DFT results

- Tl2ThI2Br4 (space group C2/m): r2SCAN r2SCAN gap without the coupling 3.63 eV
- Al4N3P (space group Cm), on the lattice of Ga4N3P: PBEsol onset of strong absorption (10 per μm) 3.465 eV, reflectance at 589 nm 22.07 %, refractive index at 589 nm 2.763, extinction coefficient at 589 nm 0.153, refractive index at 193 nm 2.517, extinction coefficient at 193 nm 1.967
- Ti4In (space group Immm): r2SCAN lattice constant a 3.074 Å, lattice constant b 3.925 Å, lattice constant c 14.98 Å, density 5.629 g/cm³, mean distance to the nearest neighbour 2.841 Å, shortest distance between two atoms 2.812 Å
- RuSe2 (space group Pa-3): r2SCAN volume 17.7 Å³/atom; vs expt.: volume 17.41 Å³/atom (diffraction)
- SrAg2As2 (space group I4/mmm): r2SCAN mean Bader charge (Sr) 1.46 e, mean Bader charge (Ag) -0.01 e, mean Bader charge (As) -0.72 e
- AlB2-type MnB2: r2SCAN (remark: not the ground state) net moment 0.98 μB/atom; vs expt.: saturation moment per atom 0.19 μB (per Mn atom, corrected for Mn3B4 impurity)
- Pt(001)/Sc2O3(110) (bixbyite type) interface: r2SCAN+rVV10 spacing 2.08 Å
- La8Sb3As2S3 (space group C2/m): MS1 density of states within about 0.4 eV of the Fermi level 0.361 states/eV per atom, energy of mixing from La8As5S3 and La8Sb5S3 in the R-3m structure 27.51 meV/atom
- SrMnFeC2 (space group I-4m2): r2SCAN permittivity at 633 nm (ε1) 3.3, permittivity at 633 nm (ε2) 14
- CuAs3O8 (space group C2/m): r2SCAN + SOC (remark: The undoped crystal's own electrons and holes change the coefficient by 10 μV/K or more up to 10²⁰ per cm³ at 300 K, up to 10²¹ at 600 K and up to 10²¹ at 900 K, and the second set's often at heavier doping and lower temperature too. Those values, of which some even have their sign reversed, hang on the gap, and on giving electrons and holes the same relaxation time. r2SCAN usually makes a gap too narrow. HSE06 gives these bands a gap of 0.96 eV; The holes are so heavy that they may hop rather than move in bands, which the calculation assumes) undoped conductivity over relaxation time (300 K) 0.75 ×10¹⁸ per Ω m s, undoped conductivity over relaxation time (600 K) 4.8 ×10¹⁸ per Ω m s, undoped conductivity over relaxation time (900 K) 10 ×10¹⁸ per Ω m s
- Zr2RuPtBi2 (space group I-42d): r2SCAN rms displacement along one axis at 298 K (Zr) 0.068 Å, rms displacement along one axis at 298 K (Ru) 0.067 Å, rms displacement along one axis at 298 K (Pt) 0.070 Å, rms displacement along one axis at 298 K (Bi) 0.069 Å
- wurtzite GaP (space group P63mc), Sm on Ga's site, in the growth that favours it most: r2SCAN with HSE06 band edges formation energy with Fermi level in mid gap 2.59 eV
- Mg3WO6 (space group R-3), point defect Li_Mg: r2SCAN with HSE06 band edges zero phonon line (electron capture at charge 0) 3.37 eV, relaxation energy (electron capture at charge 0) 1.60 eV, mean phonon energy (electron capture at charge 0) 50 meV, lower bound on the Huang Rhys factor (electron capture at charge 0) 32.1, classical barrier to nonradiative capture (electron capture at charge 0) 0.49 eV, emission peak if radiative (electron capture at charge 0) 1.77 eV
- tetragonal SrTiO3, point defect Al_Ti: HSE06 (remark: sensitive to the host's soft mode; the perfect host can distort, which the reference lacks) metastable transition level above valence band (+1/0) 0.36 eV, metastable transition level below conduction band (+1/0) 3.03 eV, metastable transition level above valence band (0/-1) 0.34 eV, metastable transition level below conduction band (0/-1) 3.05 eV
- CsSrMnI6 (space group P1): HSE06 sizes of the largest moments within atomic spheres (Mn) 4.56 μB
- ScWNi (space group Imma): MACE-MPA-0 (machine-learned potential) energy of formation -0.12 eV/atom